Calculated properties

According to r²SCAN, Be2 F7 Li3 (R-3) has a mean atomic volume of 11.4 Å³ per atom.
According to GGA-PBEsol, rhombohedral NaN3 (at 10 GPa) has a mean atomic volume of 11.4 Å³ per atom.
According to GGA-PBEsol, rock-salt PbTe (Fm-3m) has a mean atomic volume of 33.3 Å³ per atom. In experiments on PbTe (Fm-3m), the volume is 33.36 Å³/atom (120 K, diffraction).
According to LDA, half-Heusler ScNiSb has a mean atomic volume of 17.6 Å³ per atom.
According to LDA, ordered Cd0.5Hg0.5Te (P-4m2) has a mean atomic volume of 32.9 Å³ per atom.
At the WC level, cubic Rb2TeBr6 shows a mean atomic volume of 34.4 Å³ per atom.
At the r²SCAN level, Al2 C3 Si1 Sr1 (P42/mmc) shows a mean atomic volume of 12.9 Å³ per atom.
At the r²SCAN level, Pb2InNbO6 (R3) shows a mean atomic volume of 13.9 Å³ per atom.